Calculated properties

We ran DFT-HSE06 on spinel MgRh2O4 and found that its calculated smallest valence-to-conduction band separation at the same k-point is 3.10 eV.

We ran PET-MAD-S 1.6 (machine-learned potential) on Zr2TiN (space group P63/mmc) and found that its bulk elastic modulus is 120 GPa.

When A15 Nb3Al (space group Pm-3n) is calculated with DFT-r2SCAN, the formation energy is -0.22 eV atom⁻¹. In experiments on it, the formation enthalpy is -77 kJ/mol (powder, 298 K, Knudsen effusion vapour pressure).

We ran DFT-r2SCAN on Zn4MnS5 (space group P3m1) and found that its calculated electronic band gap is 2.21 eV.

We ran PBE0@PBE on GaAl2P3 (space group I-4m2) (under uniaxial strain of +1.6% in the [001] direction, other dimensions fixed) (remark: doubtful: the k-mesh, or the interpolation on it, may be too coarse) and found that its calculated lowest direct bandgap is 3.305 eV.

We ran DFT-PBE on NaGd3N2F4 (space group C2/m) and found that its theoretical density is 6.69 g/cc and its cohesive energy per atom is 5.43 eV atom⁻¹.

When SrPd2Cd2 (space group I4/mmm) (wavelength: 633, thickness: 10) is calculated with r²SCAN, from the optical spectrum, the intraband plasma energy ħω_p is 4.94 eV.

We ran DFT-r2SCAN on UOs (space group I213) and found that its volume per atom is 17.8 Å³ per atom.

When LiScB2C2 (space group Imm2) is calculated with DFT-r2SCAN, the volume per atom is 8.4 Å³ per atom.

When brookite TiO2 (+3% biaxial strain in (100), no Poisson relaxation) is calculated with GFN1-xTB (tight binding), the ΔE vs. the undeformed cell is 15.72 meV atom⁻¹ and the half-trace of the in-plane stress tensor (compression negative) is 8.049 GPa.

When Pb2IBr5 (space group Pc) is calculated with r²SCAN+rVV10, the volume per atom is 33.1 Å³ per atom.

We ran DFT (LDA) on a 2D sheet of ZnCd3Se4 (space group I-42m) (3L) and found that its effective mass of electrons is 0.18 m₀.

When BaCu2S2 (space group I4/mmm) is calculated with r²SCAN+rVV10, the dimensionless Fröhlich parameter α (electrons) is 0.93, the large-polaron binding energy Ep (electrons) is 25.6 meV, the ⟨ħω_LO⟩ is 27 meV and the total (electronic + ionic) dielectric constant used for polaron modeling is 21.2.

We ran r²SCAN, from the Fermi surface on LiMnSe2 (space group P4/mmm) and found that its ⟨ħω_p⟩ is 4.01 eV.

When TlSbO3 (space group P-31c) (temperature: 300) is calculated with Boltzmann equation in PET-MAD, on a structure that the potential relaxed and DFT didn't, the proportion of lattice thermal conductivity due to interband phonon tunnelling at 300 K (Boltzmann transport, machine-learned interatomic potential) is 5 %, the four-phonon scattering fraction for heat-carrying phonons at 300 K (BTE, MLIP) is 5 % and the cutoff MFP giving half of the total lattice thermal conductivity at 300 K by the BTE with a machine-learned force field is 16.1 nm.

When Y3AlO6 (space group R-3) is calculated with r²SCANh, the magnetic moment is 0.00 μB per atom.

We ran PET-OMat-S (machine-learned potential) on hexagonal diamond Si (biaxially strained by +1.5% in the (10-10) plane) and found that its volume per atom is 20.9 Å³ per atom. Measurements on unstrained Si (Fd-3m) find a volume of 20.02 Å³/atom (diffraction).

We ran DFT-HSE06 on ZnGa2GeO6 (space group R3) and found that its calculated smallest valence-to-conduction band separation at the same k-point is 4.32 eV.

We ran DFT-r2SCAN on Ca2BrF2 (space group I4/mmm) and found that its width of the transparency window above the lowest plasmon is 2.80 eV, its hyperbolic bandwidth is 0.65 eV, its chroma in the L*a*b* color space is 12, its lightness in CIE L*a*b* colour space is 29, its CIE a* is 9 and its CIELAB b* is -8.

We ran DFT-PBE on DyPd2Si (space group Pnma) and found that its theoretical density is 9.44 g/cc, its energy above the convex hull of competing phases is -42 meV atom⁻¹ and its density of states at the Fermi level is 0.37 per eV per atom.

We ran DFT-PBE on TaWAl (space group P3m1) and found that its formation energy is -0.07 eV atom⁻¹.

When the (100) face of stishovite (SiO2) (18.9-Å-thick slab) is calculated with DFT-PBEsol, the calculated electronic band gap is 4.55 eV. In the lab, bulk SiO2 (P42/mnm) shows an optical gap of 8.75 eV (single crystal, 290 K, optical absorption threshold).

We ran PBE+D3(BJ) on B2NP (space group Cm) and found that its frequency of the lowest Γ-point optical mode (negative values denote imaginary frequencies) is 280.2 cm-1.

We ran DFT-PBEsol on wurtzite CdSe and found that its bulk elastic modulus is 52 GPa. Measurements on it find a bulk modulus of 53 GPa (wurtzite).

We ran G0W0 from r²SCAN (with r²SCAN's spin-orbit coupling added) on Cs2Se3S2 (space group Cm) and found that its calculated Eg^dir (G0W0+SOC) is 2.27 eV and its calculated energy difference between the lowest direct and fundamental quasiparticle gaps (G₀W₀ including spin–orbit coupling) is 0.00 eV.

When a 2D sheet of Ti4Se4TeS3 is calculated with DFT-HSE06, the calculated lowest direct bandgap is 0.170 eV.

When EuNBr (space group C2/m) is calculated with DFT-r2SCAN, the max. atomic moment is 6.45 Bohr magnetons, the μ_0M_s is 0.00 T and the ferromagnetic stabilization energy relative to the lowest competing magnetic order is -37 meV per magnetic atom.

We ran GFN1-xTB (tight binding) on SnSi5 (space group I-4m2) and found that its Voigt–Reuss–Hill shear modulus is 36.88 GPa, its Young's modulus (Voigt–Reuss–Hill average) is 96.07 GPa, its single-crystal elastic constant C11 is 139.0 GPa, its single-crystal elastic constant C12 is 39.82 GPa, its single-crystal elastic constant C13 is 62.95 GPa and its single-crystal elastic constant C33 is 120.3 GPa.

When Cs2MnSnCl6 (space group Fm-3m) is calculated with r²SCAN+U, the theoretical density is 3.55 g/cc and the energy above the convex hull of competing phases is 18 meV atom⁻¹.

We ran DFT-r2SCAN on rock-salt ThC (space group Fm-3m) and found that its theoretical density is 10.51 g/cc, its energy above the convex hull of competing phases is -2 meV atom⁻¹, its cohesive energy per atom is 7.19 eV atom⁻¹ and its density of states at the Fermi level is 0.40 per eV per atom. Experimentally, ThC (Fm-3m) has a density of 10.67 g/cm³ (NaCl type, X-ray density) and a cohesive energy of 1435 kJ/mol (heats of formation).

We ran a sum over the Fermi surface (r²SCAN on LDA's structure, without spin-orbit coupling) on LuTa3C3N (space group P4/nmm) and found that its ρλ figure of merit along the least favorable axis is 26.1 10⁻¹⁶ Ω m² and its spin polarization P of the electric current (P < 0 for minority spin) is 0.0 %.

When rock-salt HfC is calculated with DFT-r2SCAN, the electron-phonon resistivity at 300 K is 13.1 uOhm cm. Experimentally, it has a resistivity of 39 μΩ cm (298 K).